{"formula": "Cs2O", "sg": "P21/c", "xc": "HSE06", "calculated minimum direct band gap [eV]": 2.39, "measured": "Cs2O (R-3m): smallest direct gap 2.2 eV (powder, 4.2 K, optical absorption)"}
{"formula": "CoHf₃In₂Ti₃", "sg": "P-62m", "xc": "r2SCAN", "formation energy from the elements [eV per atom]": -0.20}
{"formula": "InNaTe₂", "sg": "I4/mcm", "xc": "r2SCANh", "calculated energy band gap [eV]": 1.53}
{"formula": "zinc telluride", "case": "+1.6% biaxial strain parallel to (001)", "xc": "HSE06@PBE", "calculated minimum vertical band gap [eV]": 2.068, "measured": "unstrained ZnTe (F-43m): band gap 2.26 eV"}
{"formula": "Fe₂Ir₂LiP₁₂", "sg": "C2/m", "xc": "r2SCAN", "crystallographic density D_x [g/cc]": 5.90, "energy relative to competing phases [meV per atom]": 25, "cohesive energy [eV per atom]": 4.43, "DOS(E_F) [per eV per atom]": 0.23}
{"formula": "Ge₂Li₃MgPd₂", "sg": "R3m", "xc": "r2SCAN", "lowest plasma energy E_p over electric-field directions [eV]": 6.76, "solar-weighted absorptance of a planar surface [%]": 25, "plasmonic figure of merit −ε′/ε″ at 633 nm": 4.15, "reflectivity at 633 nm [%]": 86, "visible light transmittance of a film 10 nm thick [%]": 79, "reflectance contrast between polarisations at 633 nm [points]": 1}
{"formula": "ordered Hf₀.₅Ti₀.₅N", "sg": "R3m", "xc": "r2SCAN", "average volume per atom [A^3/atom]": 13.3}
{"formula": "rutile-type iridium(IV) oxide", "xc": "PBE", "magnetization M [μ_B/atom]": 0.00}
{"formula": "Ba3Ta6Si4O26", "sg": "P-62m", "xc": "HSE06", "calculated minimum direct band gap [eV]": 4.65, "calculated electronic band gap E_g with SOC included [eV]": 4.63}
{"formula": "HfN₈Si₅", "sg": "F-43m", "xc": "GLLB-SC", "hole effective mass m_h* harmonically averaged over directions [m_0]": 1.490}
{"formula": "AtTe₂", "sg": "P4/nmm", "xc": "r2SCAN+rVV10", "crystallographic density D_x [g/cc]": 6.76, "energy relative to competing phases [meV per atom]": 53, "DOS(E_F) [per eV per atom]": 0.29}
{"formula": "Be₅Pd₂Y", "sg": "P-6m2", "xc": "PBEsol", "crystallographic density D_x [g/cc]": 6.07, "DOS(E_F) [per eV per atom]": 0.42}
{"formula": "antiperovskite CLa₃Sn(211) surface", "xc": "r2SCAN+rVV10", "remark": "perhaps lowered by a distortion", "surface energy σ [J/m2]": 1.08}
{"formula": "Ca₄InSb", "sg": "Pmn2₁", "xc": "r2SCAN", "average volume per atom [A^3/atom]": 32.5}
{"formula": "LaO₂Tl", "sg": "R-3m", "xc": "a fit to the RPA's screening (on r2SCAN's bands)", "range-separation parameter μ [Å⁻¹]": 1.28}
{"formula": "UIr2Si2", "sg": "I4/mmm", "xc": "r2SCAN", "average volume per atom [A^3/atom]": 16.5, "measured": "UIr2Si2 (P4/nmm): volume 16.25 Å³/atom (diffraction)"}
{"formula": "ScSe", "sg": "Fm-3m", "case": "on the lattice of ScS", "xc": "r2SCAN", "electron-phonon coupling constant λ": 0.644, "electron mean free path at room temperature [nm]": 4.006}
{"formula": "CsCl-type LiAg", "sg": "Pm-3m", "case": "+1% biaxial strain in the (110) plane", "xc": "PBEsol", "density of states within about 0.2 eV of the Fermi energy [states/eV per atom]": 0.294, "average v_F [10⁵ m/s]": 10.15, "unscreened plasma energy averaged over polarisation directions [eV]": 7.646, "orientationally averaged ρλ figure of merit [10⁻¹⁶ Ω m²]": 9.403, "total energy per atom referenced to zero strain [meV per atom]": 0.621, "half-trace of the in-plane stress tensor (compression negative) [GPa]": 0.680}
{"formula": "Ge₃HfO₈", "sg": "Immm", "xc": "HSE06@PBE", "calculated energy band gap [eV]": 3.38}
{"formula": "vanadyl arsenate", "sg": "C2/m", "xc": "r2SCAN+rVV10", "crystallographic density D_x [g/cc]": 3.66, "cohesive energy [eV per atom]": 5.04}
{"formula": "Cd3MgS4", "sg": "P-4m2", "xc": "PBEsol", "average volume per atom [A^3/atom]": 24.2}
{"formula": "F₆Hg₂NaTa", "sg": "Fm-3m", "xc": "HSE06", "calculated energy band gap [eV]": 3.72}
{"formula": "Rb3Pt2Au5", "sg": "Cmmm", "xc": "r2SCAN", "formation energy from the elements [eV per atom]": -0.26}
{"formula": "LiMoSc₂Si₂", "sg": "P2₁/m", "xc": "r2SCAN", "formation energy from the elements [eV per atom]": -0.58}